First-principles data

According to DFT (PBEsol), AsGa$_{2}$O$_{8}$Ta (No. 65) (remark: without LO-TO splitting) has a highest Γ-point phonon frequency of 853 cm-1.
At the r2SCAN meta-GGA level, the V-W-Cr compound V$_{2}$WCr (No. 216) shows a volume-normalised absorption cross-section of a small spherical particle in water over 400–700 nm of 10 μm²/μm³ and a volume-normalised absorption cross-section of a small spherical particle in water over 700–1350 nm of 4.6 μm²/μm³.
According to Boltzmann transport at a constant relaxation time (r2SCAN's bands fitted to HSE06's, with spin-orbit coupling), palladium sulfide (PdS$_{2}$) (No. 15) (temperature: 600, bands: hse06, doping: 19) has a Seebeck coefficient at 600 K and a hole concentration of 10¹⁹ cm⁻³ in the constant relaxation time approximation of 524 uV/K, a hole inertial (conductivity) effective mass at 600 K for p = 10¹⁹ cm⁻³ of 0.73 mₑ, a p-type complexity factor N$_{v}$*K* at 600 K and p = 10¹⁹ cm⁻³ of 8.1, a peak thermoelectric power factor (PF) for holes at 600 K with a constant relaxation time of 10 fs of 85.2 μW/(cm K²), a best-axis power factor S²σ at optimal hole doping at 600 K for a relaxation time of 10 fs of 120.0 μW/(cm K²) and a best-to-worst-axis S²σ ratio at 600 K, at the hole concentration that maximizes the best-axis S²σ of 3.2.
According to r2SCAN meta-GGA, the (100) surface of K3NpO4(OH)2·2H2O (P21/c) (ending in H over O and K) has a surface energy γ of 0.3 J m-2.
According to r2SCAN with spin–orbit coupling, conduction electrons in O$_{5}$SiY$_{2}$ (No. 62) has a thermopower at 300 K for a doping level of 1e+18 cm⁻³ of -461 uV/K, a thermopower at 300 K for a doping level of 1e+19 cm⁻³ of -275 uV/K, a thermopower at 300 K for a doping level of 1e+20 cm⁻³ of -158 uV/K and a thermopower at 300 K for a doping level of 1e+21 cm⁻³ of -111 uV/K.
At the r2SCAN+rVV10 level, sodium silver rhenium oxide (NaAgRe$_{2}$O$_{8}$) (No. 12) shows a V/N of 15 Å^3/atom.
At the HSE06 hybrid DFT level, lithium chromium rhenium oxide (Li$_{4}$CrReO$_{6}$) (No. 5) shows a calculated E$_{g}$ of 1.7 eV.
At the HSE06 hybrid DFT level, the Ta-Mo compound Ta$_{2}$Mo (No. 123) shows a bulk modulus B$_{0}$ of 226 GPa.
According to r2SCAN+rVV10, CeOBr (P4/nmm) has a magnitude of C$_{Q}$(Br) of 17.3 MHz and a maximum bromine nuclear quadrupole resonance (NQR) frequency of 9.06 MHz.
At the r2SCAN meta-GGA level, beta-AlB$_{4}$Yb shows a V/N of 10 Å^3/atom. Experimentally, AlB4Yb (Pbam) has a volume of 9.93 Å³/atom (298 K, diffraction).
According to r2SCAN+U, strontium manganese fluoride (SrMn$_{23}$F$_{48}$) (No. 1) has a V/N of 13 Å^3/atom.
According to r2SCAN+rVV10 with HSE06 band edges, the Ba$_{4}$Sb$_{2}$O(001)/TeO$_{2}$(100) interface has a VBO (Ba$_{4}$Sb$_{2}$O relative to TeO$_{2}$) of 2.89 eV and a CBO (Ba$_{4}$Sb$_{2}$O relative to TeO$_{2}$) of -0.279 eV.
According to HSE06 with spin–orbit coupling, conduction electrons in L-FOSb (No. 62) has a thermopower at 600 K for a doping level of 1e+18 cm⁻³ of -637 uV/K, a thermopower at 600 K for a doping level of 1e+19 cm⁻³ of -439 uV/K, a thermopower at 600 K for a doping level of 1e+20 cm⁻³ of -248 uV/K and a thermopower at 600 K for a doping level of 1e+21 cm⁻³ of -100 uV/K.
According to r2SCAN meta-GGA, the La-Au-Zn compound LaAu$_{4}$Zn$_{6}$ (No. 187) has an E$_{f}$ of -0.4 eV/atom.
According to r2SCAN meta-GGA, the Y-Au-Al compound Y$_{3}$Au$_{4}$Al$_{4}$ (No. 71) has a color coordinate L* of 77, an a* value of -1, a b* of 0.00 and a C* value in CIELAB color space of 1.
At the r2SCAN+U level, barium manganese scandium oxide (Ba$_{3}$Mn$_{2}$ScO$_{9}$) (No. 194) shows an electric field gradient (EFG) V$_{zz}$ at scandium nuclei of 0.81 ×10²¹ V/m² and an electric field gradient asymmetry η at the scandium nucleus of 0.00.
At the HSE06 with spin–orbit coupling level, conduction electrons in cubic perovskite O$_{3}$PbTi shows a highest power factor normalised by the relaxation time at 300 K of 42 ×10¹⁰ W/(m K² s), a highest power factor normalised by the relaxation time at 600 K of 82 ×10¹⁰ W/(m K² s) and a highest power factor normalised by the relaxation time at 900 K of 120 ×10¹⁰ W/(m K² s).
According to r2SCAN meta-GGA, the (100) surface of niobium nickel silicide (Nb$_{6}$Ni$_{16}$Si$_{7}$) (No. 225) (top layer 4 Ni, then 4 Ni and Nb and, on the other side, top layer Nb$_{4}$Si$_{3}$, then 4 Ni) has a surface energy averaged over both terminations of 2.81 J m-2 and an average isotropic surface stress (positive = tensile) of 3.2 N/m.
At the r2SCAN meta-GGA level, BaO$_{6}$TeTi (No. 163) shows a magnitude of C$_{Q}$(Ti) of 6.79 MHz, a maximum titanium nuclear quadrupole resonance (NQR) frequency of 1.45 MHz, an electric field gradient (EFG) V$_{zz}$ at tellurium nuclei of 0.00 ×10²¹ V/m², an electric field gradient (EFG) V$_{zz}$ at oxygen nuclei of 9.06 ×10²¹ V/m², an electric field gradient asymmetry η at the oxygen nucleus of 0.13 and a magnitude of C$_{Q}$(O) of 5.61 MHz.
At the r2SCAN meta-GGA level, the La-Au compound LaAu$_{3}$ (No. 225) shows a V/N of 22 Å^3/atom.
According to r2SCAN+rVV10, Ge$_{2}$SiTe$_{3}$Y$_{6}$ (No. 12) has an imaginary dielectric function ε$_{2}$ (interband only) at 0.5 eV of 8.6, an imaginary dielectric function ε$_{2}$ (interband only) at 0.75 eV of 10, an imaginary dielectric function ε$_{2}$ (interband only) at 1 eV of 12, an imaginary dielectric function ε$_{2}$ (interband only) at 1.25 eV of 14, an imaginary dielectric function ε$_{2}$ (interband only) at 1.5 eV of 14 and an imaginary dielectric function ε$_{2}$ (interband only) at 2 eV of 11.
According to r2SCAN meta-GGA, the (21-34) surface of niobium oxide (Nb$_{2}$O$_{3}$) (No. 148) (top layer Nb$_{2}$O$_{3}$, then Nb$_{2}$O$_{3}$) has a calculated band gap energy at the crystal face of 0.00 eV.
At the PET-OMAD-S (machine-learned potential) level, AlAsGa$_{2}$P$_{2}$ (No. 44) (+1% equibiaxial strain in (010)) shows a V/N of 21 Å^3/atom.
According to r2SCAN meta-GGA, yttrium silver scandium oxide (YAg$_{2}$ScO$_{4}$) (No. 164) (evaluated at temperature T = 600 K) has a phonon thermal conductivity of 4.8 W m⁻¹ K⁻¹, a lattice thermal conductivity without isotope scattering of 4.8 W m⁻¹ K⁻¹, a lattice thermal conductivity κ$_{L}$ for 100 nm grains of 3.8 W m⁻¹ K⁻¹, a lattice thermal diffusivity α$_{L}$ of 1.8 mm²/s, an isochoric heat capacity per unit volume of 2.59 MJ/(m³ K) and a specific-heat-weighted anharmonic phonon linewidth in percent of frequency of 7.7.
At the r2SCAN meta-GGA level, the La-Mg-Pd-Al compound La$_{2}$MgPd$_{3}$Al$_{4}$ (No. 115) shows a PDOS(E$_{F}$) of lanthanum 5d orbitals per eV per atom of La of 1.13, a PDOS(E$_{F}$) of lanthanum 4f orbitals per eV per atom of La of 0.092, a PDOS(E$_{F}$) of palladium 4d orbitals per eV per atom of Pd of 0.23 and a PDOS(E$_{F}$) of aluminum 3p orbitals per eV per atom of Al of 0.86.
At the r2SCAN meta-GGA level, the Cu-Sn compound Cu$_{3}$Sn (No. 194) (+3% biaxial strain in (11-20), no Poisson relaxation) shows a calculated E$_{g}$ of 0.0 eV. Experiment gives unstrained Cu3Sn (phase not stated) a band gap of 0 eV (a metal, no gap).
According to r2SCAN meta-GGA, the Sc-Rh-Cu-Sn compound ScRhCuSn (No. 216) has a volume-normalised absorption cross-section of a small spherical particle in water over 400–700 nm of 16 μm²/μm³ and a volume-normalised absorption cross-section of a small spherical particle in water over 700–1350 nm of 6.6 μm²/μm³.
According to r2SCAN meta-GGA, the (10-10) surface of Y-Rh-Al compound Y$_{10}$RhAl$_{3}$ (No. 194) (top layer a half layer of Y, then Y) has an Y surface-atom displacement along the outward normal, referenced to the slab center of 0.07 Å.
According to r2SCAN meta-GGA, the Mg-Ag-In compound MgAg$_{2}$In$_{2}$ (No. 164) has a R at λ = 450 nm of 74 %, a R at λ = 550 nm of 71 %, a R at λ = 633 nm of 64 % and a R at λ = 650 nm of 63 %.
According to r2SCAN shifted to the HSE06 gap with spin–orbit coupling, Tl2AsCl5 (I4mm) has a static refractive index n(0) of 2.11, an electronic contribution to the dielectric constant of 4.46, a real refractive index (589 nm) of 2.20, a double refraction at long wavelengths of 0.143, an optical birefringence at 589 nm of 0.173 and a ν$_{d}$ of 17.
At the r2SCAN meta-GGA level, Li12AgTi5Si6O29 (P4mm) shows a site magnetic moment (max.) of 0.39 Bohr magnetons, a magnetisation μ$_{0M}$ of 0.00 T and a ferromagnetic stabilization energy relative to the lowest competing magnetic order of -66 meV per magnetic atom.
At the r2SCAN meta-GGA level, scandium rhodium antimonide (Sc$_{3}$Rh$_{4}$Sb) (No. 166) shows an unscreened Drude plasma energy of 3.11 eV, an energy of the lowest-lying plasmon of 13.19 eV, a solar absorptivity of the opaque material of 50 %, a luminous transmittance of a 10 nm thick film of 30 %, a width of the photon-energy range with hyperbolic dispersion of 0.00 eV and a mean imaginary part of the interband dielectric function from 800 to 2500 nm of 30.